| formula | symmetry | system | theory | remark | result | measured |
|---|---|---|---|---|---|---|
| Cu₃AsSe₄ | P4̄3m | - | r2SCAN | - | elastic modulus c11 88.7 GPa; elastic modulus c12 58.5 GPa; elastic modulus c44 27.4 GPa | - |
| KNOF2 | Pnma | - | r2SCAN | - | shear modulus 8.8 GPa; elastic modulus (E) 22.9 GPa; Poisson's ratio ν 0.30; ρ_calc 2.27 g/cm3; B 17.8 GPa; universal elastic anisotropy index 0.84 | - |
| CuHgZnScTe4 | I-4 | - | r2SCAN | - | ρ_calc 5.90 g/cm3; formation energy ΔEcp relative to the most competing phases 94 meV per atom; cohesive energy Ec 2.93 eV atom⁻¹ | - |
| LaMg₂Ni₂ | C2/m | - | r2SCAN | - | 400–700 nm absorption cross section per volume of a sphere in water in the small-particle limit 19 μm²/μm³; 700–1350 nm absorption cross section per volume of a sphere in water in the small-particle limit 5.4 μm²/μm³ | - |
| Mg₃NiTi₅N₉ | C2/m | double counting: fixed, bands: r2scan, kelvin: 600 | r²SCAN+DMFT at 600 K with a fixed double counting, paramagnetic | - | DMFT spectral gap in the paramagnetic state 0.0 eV; maximum persistent local magnetic moment along one axis in the paramagnetic state (DMFT) 0.58 Bohr magnetons; maximum root-mean-square z component of the instantaneous local moment in DMFT 1.35 Bohr magnetons | - |
| Fe₂NiTe₂ | Ibam | 2D form, 1 layer | r²SCAN+rVV10 | - | density of electronic states g(E) within roughly 0.2 eV on either side of the Fermi level 0.591 states/eV per atom; degree of spin polarisation around EF -28.96 %; maximum spin magnetic moment on a single atom 3.114 Bohr magnetons | - |
| Pt₂AuZn₅ | I4/mmm | - | r2SCAN | - | platinum 5d density of states at the Fermi energy per eV per platinum atom 0.25; gold 5d density of states at the Fermi energy per eV per gold atom 0.071; zinc 3d density of states at the Fermi energy per eV per zinc atom 0.007 | - |
| CoAg₄Cu₃ | P3m1 | - | PBEsol+DMFT | - | largest paramagnetic-state d-shell local moment at long times 1.642 Bohr magnetons; max. instantaneous d moment 1.853 Bohr magnetons | - |
| Mg2FeCu3 | R-3m | - | PET-OMat-S (machine-learned potential) | not the ground state | formation energy from the elements 0.02 eV atom⁻¹ | - |
| hexagonal perovskite Ba₅Ta₄O₁₅ | - | on the r2SCAN structure | r²SCAN with its own U and V | - | calculated E_gap 4.57 eV | band gap 3.98 eV (powder, UV-vis diffuse reflectance) |
| double perovskite Ba₂LuSbO₆ | - | - | SCAN | doubtful: it includes the strain energy of another functional's geometry | formation energy from the elements -3.02 eV atom⁻¹ | - |
| AlS | Cmcm | on the lattice of GaS | rev-vdW-DF2 | - | avg. NN distance rNN 2.328 Å; average distance from the Al site to its 4 nearest neighbors 2.392 Å | - |